DFT results

compound & space group & case & experiment & functional & remark & result \\
\hline
Y2SeBr2 & R-3m & - & - & r2SCAN+rVV10 & - & ħω_p (intraband, unscreened) 3.08 eV; minimum unscreened ħω_p over polarizations 0.23 eV; lowest plasmon frequency 2.94 eV; transparency bandwidth above the plasmon resonance 1.32 eV; solar absorptivity of the opaque material 47 % \\
rhombohedral titanium diselenide (TiSe2) & #166 & - & - & r2SCAN+rVV10 & - & real part of the dielectric function at 633 nm -0.90; imaginary permittivity ε″ at 633 nm 7.8 \\
amorphous Si55Al24B21 oxynitride with 31% N & - & - & - & r2SCAN with HSE06's shift & a learned potential made the glass & calculated Tauc gap 5.464 eV; n(633 nm) 1.664 \\
SeS2 & C2 & - & - & r2SCAN+rVV10 & - & closest S–S contact distance 2.06 Å; shortest Se–S bond length 2.24 Å \\
orthorhombic AlMgYSe4 & #74 & substitutional vanadium impurity at the Mg site & - & r2SCAN+rVV10 with HSE06 band edges & further charges may be stable & spectral width of the emission at T = 300 K (h⁺ capture, initial q = 0) 0.31 eV \\
orthorhombic K3NpO6H2 & #56 & - & - & r²SCAN & - & shortest O–H bond length 0.97 Å; shortest Np–O bond length 1.90 Å; shortest K–O bond length 2.71 Å \\
ZnInAsSe & R3m & - & - & TM & doubtful: the cell isn't fully relaxed & formation energy -0.35 eV/atom \\
trigonal SnGe6C & #156 & uniaxial strain ∥ [0001]: +2.25%, transverse dimensions constant & - & PBEsol & - & lowest Γ-point phonon frequency excluding acoustic modes (imaginary reported as negative) 41.34 cm^-1 \\
monoclinic AcSbO4 & #14 & - & - & r²SCAN & - & V/N 15.6 Å^3/atom \\
red lead (Pb3O4) & - & - & - & r²SCAN & - & average Pb Bader charge 1.57 e; average O Bader charge -1.17 e \\
tetragonal Au3MgLa2Ge4 & #115 & - & - & r²SCAN & - & ρλ along the worst axis 44.3 ×10⁻¹⁶ Ω m² \\
K4Co2W2N7 & P-1 & - & - & r²SCAN & - & max. atomic moment 2.37 μB; magnetic polarization J 0.04 T; FM stabilisation energy against the most favourable competing order -50 meV per magnetic atom \\
orthorhombic strontium thiogallate (SrGa2S4) & #70 & - & a = 12.222, b = 20.501, c = 20.843 Å (orthorhombic layered, single crystal, 293 K, Fddd setting, single-crystal XRD, on the paper's own axes) & PBEsol & - & lattice parameter along the a axis 12.143 Å; length of lattice vector b 20.375 Å; lattice constant c 20.751 Å \\
GaAl4P2As3 & I-4m2 & -1.5% uniaxial strain along [110] & - & PET-OMat-S (machine-learned potential) & - & V/N 22.3 Å^3/atom \\
theta-aluminium oxide & - & substitutional F impurity at the O site (F_O) & - & HSE06 & shallow levels aren't counted & most positive stable net charge 1 e; minimum stable defect charge q -1 e \\
trigonal CuCo2 & #164 & - & - & r²SCAN & - & cobalt 3d occupation number per atom 7.8; normalized first moment of the occupied Co 3d projected density of states about E_F -2.70 eV; copper 3d occupation number per atom 9.8; normalized first moment of the occupied Cu 3d projected density of states about E_F -3.17 eV \\